{"formula": "RhRuCr2", "sg": "No. 59", "xc": "r2SCAN", "maximum local spin magnetic moment μ_spin within a sphere [Bohr magnetons]": 2.59, "stabilization energy of the best altermagnetic state over the best competing magnetic state [meV per magnetic atom]": -176}
{"formula": "ZnWO4 (zinc tungstate)", "sg": "No. 14", "case": "free holes", "xc": "r2SCAN + spin-orbit coupling", "remark": "The undoped crystal's own electrons and holes change the coefficient by 10 μV/K or more up to 10¹⁸ per cm³ at 900 K, and the second set's often at heavier doping and lower temperature too. Those values hang on the gap, and on giving electrons and holes the same relaxation time. r2SCAN usually makes a gap too narrow. HSE06 gives these bands a gap of 2.03 eV", "thermopower S with 1e+18 carriers/cm³ at 300 K [μV/K]": 465, "thermopower S with 1e+19 carriers/cm³ at 300 K [μV/K]": 272, "thermopower S with 1e+20 carriers/cm³ at 300 K [μV/K]": 109, "thermopower S with 1e+21 carriers/cm³ at 300 K [μV/K]": 63}
{"formula": "Cs3La3S3Te2Se", "sg": "Cm", "xc": "r2SCAN+SOC", "remark": "doubtful", "conduction-band effective mass [m0]": 0.60}
{"formula": "NiY3Te", "sg": "No. 11", "xc": "MACE-MPA-0 (machine-learned potential)", "Debye temperature from elastic constants [K]": 231.8}
{"formula": "Cu2PtSc", "sg": "No. 59", "xc": "r2SCAN", "ε′(633 nm)": 7.0, "ε_2 at 633 nm": 17}
{"formula": "Sr2RhPt3Bi4", "sg": "P-4m2", "xc": "r2SCAN+rVV10", "ε′(633 nm)": -1.7, "ε_2 at 633 nm": 13}
{"formula": "CuIr2Nb", "sg": "No. 123", "xc": "HSE06", "frequency of the lowest Γ-point optical mode (negative values denote imaginary frequencies) [cm^-1]": 97.19}
{"formula": "Mg2Gd2CaSi3O12", "sg": "No. 142", "xc": "PBEsol ΔSCF, scaled to measurement", "estimated lowest 4f→5d absorption energy of Ce³⁺ [eV]": 2.42}
{"formula": "trigonal BaSi2", "sg": "P-3m1", "experiment": "volume 25.20 Å³/atom (diffraction)", "xc": "r2SCAN", "V/N [Å3/atom]": 26}
{"formula": "InZnSc", "sg": "No. 216", "xc": "PBEsol", "frequency of the lowest Γ-point optical mode (negative values denote imaginary frequencies) [cm^-1]": 168.3}
{"formula": "TcSO6F", "sg": "No. 14", "xc": "r2SCAN+rVV10", "exfoliation energy [meV Å⁻²]": 13.7, "layer exfoliation energy (ΔE_exf) [meV atom⁻¹]": 27, "monolayer ionization energy [eV]": 9.04, "monolayer electron affinity [eV]": 5.55}
{"formula": "CoNiTe6", "sg": "No. 148", "xc": "r2SCAN", "nearest-neighbour bond length d(Co–Te) [Å]": 2.55, "nearest-neighbour bond length d(Ni–Te) [Å]": 2.60}